First-principles data

Calculations on VPd2Al (Fm-3m) (in the unit cell of VNi2Al) with PBEsol+DMFT yield a linear specific heat coefficient γ of 19.384 mJ/(mol K²).
Calculations on ordered In0.2Al0.8N (I-4) with r2SCAN+rVV10, quasi-harmonic to first order, at constant pressure, with the electrons' part, if any yield a constant-pressure heat capacity C_p at 300 K computed with the r2SCAN functional of 32.0 J/(mol K).
With DFT (r2SCAN), we obtain for Ni8GaB2 (C2/m) an energy above hull (E_hull) of 82 meV/atom, an atomization energy per atom of 4.97 eV/atom, a DOS at E_F of 0.59 per eV per atom, a band value of the electronic specific heat coefficient of 15.3 mJ/(mol K²) and a calculated density of 8.49 g/cm3.
Calculations on GaCrSe3 (Cmc2_1) with r2SCAN+rVV10 yield a heat capacity C_v at 50 K of 34.5 J/(mol K), a heat capacity C_v at 100 K of 76.0 J/(mol K), a heat capacity C_v at 200 K of 108.0 J/(mol K), a heat capacity C_v at 298 K of 116.5 J/(mol K), a heat capacity C_v at 600 K of 122.5 J/(mol K) and a heat capacity C_v at 1000 K of 124.0 J/(mol K).
Calculations on ordered NbW1.5Mo0.5 (Imma) with DFT (r2SCAN) yield an energy above hull (E_hull) of 39 meV/atom, an atomization energy per atom of 7.11 eV/atom, a DOS at E_F of 0.44 per eV per atom, a band value of the electronic specific heat coefficient of 3.12 mJ/(mol K²), a calculated density of 14.01 g/cm3 and an energy of formation including the spin-orbit interaction of -0.035 eV/atom.
With PBEsol+DMFT, we obtain for BaCoRhP2 (I-4m2) a linear specific heat coefficient γ of 15.860 mJ/(mol K²).
Calculations on IrCo3Ag (R3m) with PBEsol+DMFT yield a linear specific heat coefficient γ of 63.50 mJ/(mol K²).
With r2SCAN+U, we obtain for MnNbO3 (P-1) a heat capacity C_v at 50 K of 12.0 J/(mol K), a heat capacity C_v at 100 K of 39.0 J/(mol K), a heat capacity C_v at 200 K of 78.0 J/(mol K), a heat capacity C_v at 298 K of 98.0 J/(mol K), a heat capacity C_v at 600 K of 116.5 J/(mol K) and a heat capacity C_v at 1000 K of 121.5 J/(mol K).
With DFT (r2SCAN), we obtain for MnNi2Zn (Fm-3m) an energy above hull (E_hull) of 0.0 meV/atom, an atomization energy per atom of 3.78 eV/atom, a DOS at E_F of 0.25 per eV per atom, a band value of the electronic specific heat coefficient of 2.40 mJ/(mol K²) and a calculated density of 8.30 g/cm3.
Calculations on Cu2NiCr3Se8 (R-3m) with DFT (r2SCAN) yield an energy above hull (E_hull) of 13 meV/atom, an atomization energy per atom of 3.68 eV/atom, a DOS at E_F of 0.31 per eV per atom, a band value of the electronic specific heat coefficient of 10.1 mJ/(mol K²) and a calculated density of 5.91 g/cm3.
With DFT (r2SCAN), we obtain for TiVAl2 (P4/mmm) an energy above hull (E_hull) of 17 meV/atom, an atomization energy per atom of 4.52 eV/atom, a DOS at E_F of 0.46 per eV per atom, a band value of the electronic specific heat coefficient of 4.32 mJ/(mol K²) and a calculated density of 4.13 g/cm3.
Calculations on Gd2O2Te (I4/mmm) with DFT (r2SCAN) yield an entropy of lattice vibrations at 50 K of 21.0 J/(mol K), an entropy of lattice vibrations at 100 K of 57.0 J/(mol K), an entropy of lattice vibrations at 200 K of 113.0 J/(mol K), an entropy of lattice vibrations at 298 K of 153.5 J/(mol K), an entropy of lattice vibrations at 600 K of 234.5 J/(mol K) and an entropy of lattice vibrations at 1000 K of 296.5 J/(mol K).
Calculations on a-(ZrO2)0.639(La2O3)0.19(Y2O3)0.17 with r2SCAN+rVV10 (remark: a learned potential made the glass) yield a phonon entropy S_ph (T = 300 K) of 2.59 k_B per atom and a ZPVE of 60.6 meV/atom.
With r2SCAN+rVV10, harmonic, we obtain for KCr2Te4 (R-3m) an edge wavenumber ratio ν_high/ν_low for the first gap in the r2SCAN lattice vibration spectrum (1 in the absence of a gap) of 1.3, an E_ZPE (r2SCAN) of 24.0 meV/atom and a vib. entropy (298 K, r2SCAN) of 280.0 J/(mol K).
With DFT (r2SCAN), we obtain for Ti4SiC2 (Cmcm) an energy above hull (E_hull) of 47 meV/atom, an atomization energy per atom of 6.40 eV/atom, a DOS at E_F of 0.43 per eV per atom, a band value of the electronic specific heat coefficient of 7.07 mJ/(mol K²) and a calculated density of 4.55 g/cm3.
Calculations on Fe64Ni21B15 metallic glass (at.%) with DFT (r2SCAN) (remark: a learned potential made the glass) yield a phonon entropy S_ph (T = 300 K) of 3.20 k_B per atom and a ZPVE of 44.9 meV/atom.
Calculations on Y3Ru2Cu (P4/mmm) with PBEsol+DMFT yield a linear specific heat coefficient γ of 9.450 mJ/(mol K²).
Calculations on RuGe (Pm-3m) with PBEsol+DMFT yield a linear specific heat coefficient γ of 0.964 mJ/(mol K²).
With PBEsol+DMFT, we obtain for Nb4Mo3Ir (Pmmm) a linear specific heat coefficient γ of 13.280 mJ/(mol K²).
Calculations on β-CuGaO2 with DFT (r2SCAN) yield an entropy of lattice vibrations at 50 K of 15.6 J/(mol K), an entropy of lattice vibrations at 100 K of 38.8 J/(mol K), an entropy of lattice vibrations at 200 K of 76.4 J/(mol K), an entropy of lattice vibrations at 298 K of 105.6 J/(mol K), an entropy of lattice vibrations at 600 K of 167.2 J/(mol K) and an entropy of lattice vibrations at 1000 K of 216.0 J/(mol K). In the lab, CuGaO2 (R-3m) shows a standard entropy of 83.3 J/(mol K) (298 K).
Calculations on Ti2CrNi (P4/mmm) with DFT (r2SCAN) yield an energy above hull (E_hull) of 36 meV/atom, an atomization energy per atom of 4.55 eV/atom, a DOS at E_F of 0.85 per eV per atom, a band value of the electronic specific heat coefficient of 7.96 mJ/(mol K²) and a calculated density of 6.25 g/cm3.
With PBEsol+DMFT, we obtain for layered perovskite Sr2MoO4 (I4/mmm) (+2% strain along the [001] axis, no transverse cell relaxation) a linear specific heat coefficient γ of 11.025 mJ/(mol K²). In the lab, Sr2MoO4 (I4/mmm) shows a Sommerfeld coefficient of 11.97 mJ/(mol K²) (below 10 K, by heat-pulse calorimetry, on a polycrystal).
With DFT (r2SCAN), we obtain for Ce3Ni6Si2 (Im-3m) an energy above hull (E_hull) of 26 meV/atom, an atomization energy per atom of 5.02 eV/atom, a DOS at E_F of 0.94 per eV per atom, a band value of the electronic specific heat coefficient of 24.3 mJ/(mol K²) and a calculated density of 8.16 g/cm3.
Calculations on VCo (Pm-3m) (+3% strain along the [111] axis, no transverse cell relaxation) with PBEsol+DMFT yield a linear specific heat coefficient γ of 27.70 mJ/(mol K²).
Calculations on La5Pt2O12 (C2/m) with DFT (r2SCAN) yield an energy above hull (E_hull) of 0.0 meV/atom, an atomization energy per atom of 6.15 eV/atom, a DOS at E_F of 0.30 per eV per atom, a band value of the electronic specific heat coefficient of 13.7 mJ/(mol K²), a calculated density of 7.22 g/cm3 and an energy of formation including the spin-orbit interaction of -2.735 eV/atom.
With PBEsol+DMFT, we obtain for CaFeIrGe2 (F222) (F222 ordered phase) a linear specific heat coefficient γ of 26.820 mJ/(mol K²).
With DFT (r2SCAN), we obtain for ZrPdIn2 (P4/mmm) an energy above hull (E_hull) of 44 meV/atom, an atomization energy per atom of 4.17 eV/atom, a DOS at E_F of 0.37 per eV per atom, a band value of the electronic specific heat coefficient of 3.44 mJ/(mol K²) and a calculated density of 9.03 g/cm3.
With DFT (r2SCAN), we obtain for EuGe (Cmcm) an energy above hull (E_hull) of 0.0 meV/atom, an atomization energy per atom of 3.84 eV/atom, a DOS at E_F of 0.76 per eV per atom, a band value of the electronic specific heat coefficient of 3.58 mJ/(mol K²) and a calculated density of 7.13 g/cm3.
Calculations on V2Pt3Zn (P4/mmm) (+1.5% strain along the [001] axis, no transverse cell relaxation) with PBEsol+DMFT yield a linear specific heat coefficient γ of 11.946 mJ/(mol K²).
With DFT (r2SCAN), we obtain for SrAlSi (P-6m2) an energy above hull (E_hull) of 0.0 meV/atom, an atomization energy per atom of 3.82 eV/atom, a DOS at E_F of 0.41 per eV per atom, a band value of the electronic specific heat coefficient of 2.91 mJ/(mol K²) and a calculated density of 3.17 g/cm3. As measured, SrAlSi (phase not stated) has a Sommerfeld coefficient of 5.4 mJ/(mol K²).
Calculations on Pd2PtP (Pnma) with DFT (r2SCAN) yield an energy above hull (E_hull) of 27 meV/atom, an atomization energy per atom of 4.76 eV/atom, a DOS at E_F of 0.37 per eV per atom, a band value of the electronic specific heat coefficient of 3.48 mJ/(mol K²), a calculated density of 12.28 g/cm3 and an energy of formation including the spin-orbit interaction of -0.424 eV/atom.
With r2SCAN+rVV10, we obtain for Sr3Y3ScTe8 (R-3m) an energy above hull (E_hull) of 42 meV/atom, an atomization energy per atom of 4.62 eV/atom, a DOS at E_F of 0.35 per eV per atom, a band value of the electronic specific heat coefficient of 12.4 mJ/(mol K²), a calculated density of 5.24 g/cm3 and an energy of formation including the spin-orbit interaction of -1.736 eV/atom.